Simulation summary

barium iron oxide BaFe12O19 [P63/mmc, no. 194] | r2SCAN+U (remark: has imaginary modes; without LO-TO splitting) | top zone-centre optical mode 717 cm^-1 [experiment: BaFe12O19 (M-type hexaferrite (magnetoplumbite), P63/mmc): highest zone-centre phonon 720 cm⁻¹ (film, Raman scattering)]
intermetallic CaY2Cu [P4/mmm, no. 123] | PBEsol (remark: without LO-TO splitting) | top zone-centre optical mode 145 cm^-1
La3As2Sb [P-3m1, no. 164] | HSE06 (remark: without LO-TO splitting) | top zone-centre optical mode 183 cm^-1
Cu3Au-type TiIr3, biaxial ε_∥ = -1%, (001) plane | HSE06 (remark: without LO-TO splitting) | top zone-centre optical mode 216 cm^-1